Computed values

Calculations on monoclinic BaAs2P in C2/m with HSE06 yield a theoretical least direct gap of 1.44 eV and a theoretical band gap with spin-orbit coupling of 0.91 eV.

Calculations on orthorhombic Sb2Te3 in Fdd2 with HSE06 yield a theoretical least direct gap of 0.34 eV and a theoretical band gap with spin-orbit coupling of 0.00 eV. Measurements on Sb2Te3 (phase not stated) find a band gap of 0.3 eV (approximate value, p-type).

Calculations on tetragonal Sr2BeSi2O7 in P-421m with HSE06 yield a theoretical least direct gap of 7.00 eV.

With HSE06, we obtain for KTlAg2I4 in I222 a theoretical least direct gap of 3.34 eV, a theoretical band gap with spin-orbit coupling of 2.64 eV and a theoretical least direct gap with spin-orbit coupling of 2.65 eV.

Calculations on rhombohedral MnTiTe3 in R-3 with HSE06 yield a theoretical least direct gap of 0.37 eV.

With HSE06, we obtain for In3AlO6 in R-3 a theoretical least direct gap of 3.53 eV, a theoretical band gap with spin-orbit coupling of 3.38 eV, a density of 6.60 g/cm³ and an energy above competing phases of 26 meV/atom.

With HSE06, we obtain for orthorhombic BiCu2SbSe4 in Pmn21 a theoretical least direct gap of 1.31 eV.

Calculations on tetragonal SnSe in P41212 with HSE06 yield a theoretical least direct gap of 1.12 eV. Measurements on SnSe (orthorhombic layered Pmcn, Pnma) find a smallest direct gap of 1.05 eV (300 K, polarised white-light reflection/transmission).

Calculations on orthorhombic CeHf2N4 in Cmcm with HSE06 yield a theoretical least direct gap of 0.97 eV, a theoretical band gap with spin-orbit coupling of 0.45 eV and a theoretical least direct gap with spin-orbit coupling of 0.97 eV.

Calculations on monoclinic TiSi2O6 in C2 with HSE06 yield a theoretical least direct gap of 6.21 eV.

With HSE06, we obtain for Rb2IrTe3O12 in C2/m a theoretical least direct gap of 1.61 eV.

With r2SCANh, we obtain for monoclinic KZn4(BO3)3 in P2/c a theoretical least direct gap of 4.41 eV.

With HSE06, we obtain for monoclinic Ni5(PO4)2(P2O7)2 in P21/c a theoretical least direct gap of 1.02 eV.

Calculations on double perovskite Sr2AlTaO6 in Fm-3m with HSE06 yield a theoretical least direct gap of 5.28 eV, a theoretical band gap with spin-orbit coupling of 5.18 eV, a density of 6.76 g/cm³ and an energy above competing phases of -38 meV/atom.

With HSE06, we obtain for rhombohedral Na2CaGeCl6 in R3 a theoretical least direct gap of 5.06 eV and a theoretical band gap with spin-orbit coupling of 4.98 eV.

Calculations on hexagonal BaFe12O19 in P63mc with HSE06 yield a theoretical least direct gap of 3.12 eV, a density of 5.29 g/cm³ and an energy above competing phases of 2 meV/atom. In the lab, BaFe12O19 (magnetoplumbite, P63/mmc) shows a density of 5.3 g/cm³ (298 K, theoretical (X-ray) density).

Calculations on monoclinic Tl2TeI6 in P21/c with HSE06, corrected for spin-orbit coupling yield a theoretical least direct gap of 2.07 eV. Experimentally, it has an optical gap of 1.47 eV (optical).

With HSE06, we obtain for rhombohedral LaH2I in R-3m a theoretical least direct gap of 3.42 eV, a theoretical band gap with spin-orbit coupling of 3.00 eV and a theoretical least direct gap with spin-orbit coupling of 3.38 eV.

With HSE06, we obtain for orthorhombic MgZn3O4 in Pmn21 a theoretical least direct gap of 3.21 eV. In experiments on MgZn3O4 (alloy, P63mc), the band gap is 3.83 eV (film, optical absorption).

Calculations on K3Ce2ScS6 in C2/m with HSE06 yield a theoretical least direct gap of 2.83 eV.

Calculations on monoclinic Ge2Nb2O7 in P21 with HSE06 yield a theoretical least direct gap of 2.72 eV and a theoretical band gap with spin-orbit coupling of 2.70 eV.

Calculations on monoclinic K2Na3InCl6 in C2/m with HSE06 yield a theoretical least direct gap of 4.01 eV and a theoretical band gap with spin-orbit coupling of 3.76 eV.

With HSEsol, we obtain for monoclinic Hg2Zn2Se3S in C2 a theoretical least direct gap of 1.05 eV, a density of 6.85 g/cm³ and an energy above competing phases of 30 meV/atom.

Calculations on monoclinic BaAs2 in P21/c with r2SCAN+rVV10 yield a theoretical least direct gap of 0.70 eV.

With GW (G0W0 from r2SCAN), we obtain for defect chalcopyrite HgIn2Te4 a theoretical least direct gap of 1.45 eV, a quasiparticle weight at valence top of 0.76, a quasiparticle weight at conduction bottom of 0.78, a theoretical band gap with spin-orbit coupling of 1.18 eV and a theoretical least direct gap with spin-orbit coupling of 1.18 eV. In experiments on it, the band gap is 0.86 eV (defect chalcopyrite, 298 K, structure assignment uncertain) and the band gap is 0.86 eV.

With HSE06, we obtain for rhombohedral NaAcSe2 in R-3m a theoretical least direct gap of 3.55 eV, a theoretical band gap with spin-orbit coupling of 2.97 eV and a theoretical least direct gap with spin-orbit coupling of 3.40 eV.

Calculations on MgIn2N2 in R-3m with HSE06 yield a theoretical least direct gap of 1.13 eV.

Calculations on tetragonal ZrNbO4 in I41md with HSE06 yield a theoretical least direct gap of 0.88 eV.

With HSE06, we obtain for triclinic C28H16Cu2FeN12 in P-1 a theoretical least direct gap of 2.74 eV and a theoretical band gap with spin-orbit coupling of 2.71 eV.

Calculations on tetragonal TbBi2O4Br in P4/mmm with HSE06 (remark: 4f levels left out) yield a theoretical least direct gap of 2.84 eV, a theoretical band gap with spin-orbit coupling of 2.09 eV and a theoretical least direct gap with spin-orbit coupling of 2.68 eV.

With HSE06, we obtain for hexagonal PaHBr2 in P63/mmc a theoretical least direct gap of 0.21 eV.

With HSE06, we obtain for RbKFe2S4 in C2 a theoretical least direct gap of 2.62 eV.